Simulation summary

Crystal	Symmetry	System	Functional	Result	experiment
PdCdF6	R-3, No. 148	-	PET-OMAD-S (machine-learned potential)	wavenumber of the lowest-lying optical phonon at the Brillouin zone centre (negative if imaginary) 114.0 1/cm; direction-averaged CLTE at 300 K 11.51 ppm/K; average Grüneisen parameter at 300 K 0.352; molar heat capacity at constant pressure and 300 K 167.44 J/(mol K); absolute entropy at 298.15 K 211.28 J/(mol K)	-
NaPb3	Pm-3m	-	DFT (PBEsol)	wavenumber of the lowest-lying optical phonon at the Brillouin zone centre (negative if imaginary) 52.54 1/cm; direction-averaged CLTE at 300 K 23.89 ppm/K; average Grüneisen parameter at 300 K 1.912; molar heat capacity at constant pressure and 300 K 103.80 J/(mol K); absolute entropy at 298.15 K 219.08 J/(mol K)	-
cubic Laves phase LaAl2	Fd-3m	-	PET-OMAD-S (machine-learned potential)	wavenumber of the lowest-lying optical phonon at the Brillouin zone centre (negative if imaginary) 83.22 1/cm; direction-averaged CLTE at 300 K 12.27 ppm/K; average Grüneisen parameter at 300 K 1.245; molar heat capacity at constant pressure and 300 K 71.85 J/(mol K); absolute entropy at 298.15 K 105.09 J/(mol K)	heat capacity 73.71 J/(mol K) (298 K), standard entropy 23.6 cal/(mol K) (298 K)
MgCd2Te3	P3m1	-	DFT (PBEsol)	wavenumber of the lowest-lying optical phonon at the Brillouin zone centre (negative if imaginary) 26.08 1/cm; direction-averaged CLTE at 300 K 4.385 ppm/K; average Grüneisen parameter at 300 K 0.443; molar heat capacity at constant pressure and 300 K 144.60 J/(mol K); absolute entropy at 298.15 K 268.26 J/(mol K)	-
Al2PAs	R-3m, No. 166	-	DFT (PBEsol)	wavenumber of the lowest-lying optical phonon at the Brillouin zone centre (negative if imaginary) 138.7 1/cm; direction-averaged CLTE at 300 K 13.66 ppm/K; α⊥c(300 K) 15.63 ppm/K; linear thermal expansion coefficient parallel to the c axis at 300 K 9.714 ppm/K; average Grüneisen parameter at 300 K 1.779; molar heat capacity at constant pressure and 300 K 94.92 J/(mol K)	-
Li2PtAl	F-43m, No. 216	-	DFT (PBEsol)	wavenumber of the lowest-lying optical phonon at the Brillouin zone centre (negative if imaginary) 210.5 1/cm; direction-averaged CLTE at 300 K 14.23 ppm/K; average Grüneisen parameter at 300 K 1.489; molar heat capacity at constant pressure and 300 K 86.92 J/(mol K); absolute entropy at 298.15 K 99.68 J/(mol K)	-
matlockite-type BaFCl	P4/nmm, No. 129	6 GPa	PET-OMAD-S (machine-learned potential)	wavenumber of the lowest-lying optical phonon at the Brillouin zone centre (negative if imaginary) 81.93 1/cm; direction-averaged CLTE at 300 K 14.55 ppm/K; average Grüneisen parameter at 300 K 1.726; molar heat capacity at constant pressure and 300 K 71.25 J/(mol K); absolute entropy at 298.15 K 96.42 J/(mol K)	-
GaAl2N2As	I-4m2, No. 119	-	PET-OMAD-S (machine-learned potential)	wavenumber of the lowest-lying optical phonon at the Brillouin zone centre (negative if imaginary) 127.8 1/cm; direction-averaged CLTE at 300 K 5.461 ppm/K; average Grüneisen parameter at 300 K 0.934; molar heat capacity at constant pressure and 300 K 116.16 J/(mol K); absolute entropy at 298.15 K 116.16 J/(mol K)	-
TaMoC2	P-3m1, No. 164	-	PET-OMAD-S (machine-learned potential)	wavenumber of the lowest-lying optical phonon at the Brillouin zone centre (negative if imaginary) 145.9 1/cm; direction-averaged CLTE at 300 K 5.792 ppm/K; α⊥c(300 K) 8.192 ppm/K; linear thermal expansion coefficient parallel to the c axis at 300 K 0.993 ppm/K; average Grüneisen parameter at 300 K 1.901; molar heat capacity at constant pressure and 300 K 75.68 J/(mol K)	-
KYS2	R-3m, No. 166	-	PET-OMAD-S (machine-learned potential)	wavenumber of the lowest-lying optical phonon at the Brillouin zone centre (negative if imaginary) 102.5 1/cm; direction-averaged CLTE at 300 K 16.46 ppm/K; α⊥c(300 K) 14.92 ppm/K; linear thermal expansion coefficient parallel to the c axis at 300 K 19.53 ppm/K; average Grüneisen parameter at 300 K 1.403; molar heat capacity at constant pressure and 300 K 95.48 J/(mol K)	-
NbSiC2	P-4m2, No. 115	-	DFT (PBEsol)	wavenumber of the lowest-lying optical phonon at the Brillouin zone centre (negative if imaginary) 190.5 1/cm; direction-averaged CLTE at 300 K 0.419 ppm/K; average Grüneisen parameter at 300 K 0.101; molar heat capacity at constant pressure and 300 K 72.52 J/(mol K); absolute entropy at 298.15 K 72.44 J/(mol K)	-
Al4As3Sb	P3m1	-	PET-OMAD-S (machine-learned potential)	wavenumber of the lowest-lying optical phonon at the Brillouin zone centre (negative if imaginary) 46.02 1/cm; direction-averaged CLTE at 300 K 3.742 ppm/K; α⊥c(300 K) 1.779 ppm/K; linear thermal expansion coefficient parallel to the c axis at 300 K 7.670 ppm/K; average Grüneisen parameter at 300 K 0.455; molar heat capacity at constant pressure and 300 K 179.28 J/(mol K)	-
LaPb3	Pm-3m, No. 221	4 GPa	DFT (PBEsol)	wavenumber of the lowest-lying optical phonon at the Brillouin zone centre (negative if imaginary) 67.81 1/cm; direction-averaged CLTE at 300 K 13.11 ppm/K; average Grüneisen parameter at 300 K 1.894; molar heat capacity at constant pressure and 300 K 102.36 J/(mol K); absolute entropy at 298.15 K 204.24 J/(mol K)	LaPb3 (Pm-3m) at ambient pressure: linear thermal expansion coefficient 17.7 10⁻⁶/K (298 K, thermal expansion measured between 77 and 900 K)
2H-silver cobalt oxide (AgCoO2)	P63/mmc, No. 194	-	DFT (PBEsol)	wavenumber of the lowest-lying optical phonon at the Brillouin zone centre (negative if imaginary) 41.92 1/cm; direction-averaged CLTE at 300 K 6.726 ppm/K; α⊥c(300 K) 6.927 ppm/K; linear thermal expansion coefficient parallel to the c axis at 300 K 6.324 ppm/K; average Grüneisen parameter at 300 K 1.306; molar heat capacity at constant pressure and 300 K 75.08 J/(mol K)	-
Pb2MgS2Se	P-3m1, No. 164	-	PET-OMAD-S (machine-learned potential)	wavenumber of the lowest-lying optical phonon at the Brillouin zone centre (negative if imaginary) 48.09 1/cm; direction-averaged CLTE at 300 K 21.12 ppm/K; α⊥c(300 K) 21.94 ppm/K; linear thermal expansion coefficient parallel to the c axis at 300 K 19.47 ppm/K; average Grüneisen parameter at 300 K 2.157; molar heat capacity at constant pressure and 300 K 149.94 J/(mol K)	-
HfCu2In	Fm-3m, No. 225	-	PET-OMAD-S (machine-learned potential)	wavenumber of the lowest-lying optical phonon at the Brillouin zone centre (negative if imaginary) 133.6 1/cm; direction-averaged CLTE at 300 K 13.97 ppm/K; average Grüneisen parameter at 300 K 2.078; molar heat capacity at constant pressure and 300 K 98.92 J/(mol K); absolute entropy at 298.15 K 156.36 J/(mol K)	-
matlockite PbFCl	-	-	PET-OMAD-S (machine-learned potential)	wavenumber of the lowest-lying optical phonon at the Brillouin zone centre (negative if imaginary) 45.32 1/cm; direction-averaged CLTE at 300 K 31.66 ppm/K; α⊥c(300 K) 33.51 ppm/K; linear thermal expansion coefficient parallel to the c axis at 300 K 27.97 ppm/K; average Grüneisen parameter at 300 K 2.554; molar heat capacity at constant pressure and 300 K 76.86 J/(mol K)	-
TiNiSb	F-43m	-	DFT (PBEsol)	wavenumber of the lowest-lying optical phonon at the Brillouin zone centre (negative if imaginary) 214.0 1/cm; direction-averaged CLTE at 300 K 9.703 ppm/K; average Grüneisen parameter at 300 K 1.715; molar heat capacity at constant pressure and 300 K 73.47 J/(mol K); absolute entropy at 298.15 K 97.44 J/(mol K)	-
half-Heusler MgPtSb	F-43m, No. 216	-	DFT (PBEsol)	wavenumber of the lowest-lying optical phonon at the Brillouin zone centre (negative if imaginary) 137.3 1/cm; direction-averaged CLTE at 300 K 11.53 ppm/K; average Grüneisen parameter at 300 K 1.821; molar heat capacity at constant pressure and 300 K 73.11 J/(mol K); absolute entropy at 298.15 K 109.11 J/(mol K)	-
NaTlO2	R-3m, No. 166	-	DFT (PBEsol)	wavenumber of the lowest-lying optical phonon at the Brillouin zone centre (negative if imaginary) 133.7 1/cm; direction-averaged CLTE at 300 K 17.34 ppm/K; α⊥c(300 K) 13.10 ppm/K; linear thermal expansion coefficient parallel to the c axis at 300 K 25.84 ppm/K; average Grüneisen parameter at 300 K 1.568; molar heat capacity at constant pressure and 300 K 90.00 J/(mol K)	-
TiAl	I41/amd	-	DFT (PBEsol)	wavenumber of the lowest-lying optical phonon at the Brillouin zone centre (negative if imaginary) 201.9 1/cm; direction-averaged CLTE at 300 K 9.065 ppm/K; α⊥c(300 K) 9.298 ppm/K; linear thermal expansion coefficient parallel to the c axis at 300 K 8.600 ppm/K; average Grüneisen parameter at 300 K 1.369; molar heat capacity at constant pressure and 300 K 45.54 J/(mol K)	TiAl (L1_0, P4/mmm): linear thermal expansion coefficient 11 10⁻⁶/K; TiAl (P4/mmm): linear thermal expansion coefficient 11 10⁻⁶/K (296 to 1273 K), heat capacity 49.24 J/(mol K) (298 K)
hcp scandium (Sc)	P63/mmc, No. 194	-	DFT (PBEsol)	wavenumber of the lowest-lying optical phonon at the Brillouin zone centre (negative if imaginary) 134.8 1/cm; direction-averaged CLTE at 300 K 8.859 ppm/K; average Grüneisen parameter at 300 K 0.874; molar heat capacity at constant pressure and 300 K 25.10 J/(mol K); absolute entropy at 298.15 K 34.01 J/(mol K)	linear thermal expansion coefficient 10.2 10⁻⁶/K (α, close-packed hexagonal, polycrystal, 297 K), Grüneisen parameter 1.16 (hcp (α), 298 K), heat capacity 6.1 cal/(mol K) (α, 298 K), standard entropy 34.64 J/(mol K) (hexagonal, 298.15 K)
ε-ZrH2	I4/mmm	-	PET-OMAD-S (machine-learned potential)	wavenumber of the lowest-lying optical phonon at the Brillouin zone centre (negative if imaginary) 1064 1/cm; direction-averaged CLTE at 300 K 11.16 ppm/K; average Grüneisen parameter at 300 K 2.255; molar heat capacity at constant pressure and 300 K 30.84 J/(mol K); absolute entropy at 298.15 K 35.16 J/(mol K)	linear thermal expansion coefficient 9.3 10⁻⁶/K (polycrystal, 297 to 573 K, X-ray diffraction), heat capacity 31 J/(mol K) (single crystal, 298 K), standard entropy 35 J/(mol K) (single crystal, 298 K)
α-copper gallium oxide (CuGaO2)	-	-	DFT (PBEsol)	wavenumber of the lowest-lying optical phonon at the Brillouin zone centre (negative if imaginary) 130.6 1/cm; direction-averaged CLTE at 300 K 6.899 ppm/K; α⊥c(300 K) 9.283 ppm/K; linear thermal expansion coefficient parallel to the c axis at 300 K 2.132 ppm/K; average Grüneisen parameter at 300 K 1.107; molar heat capacity at constant pressure and 300 K 78.20 J/(mol K)	-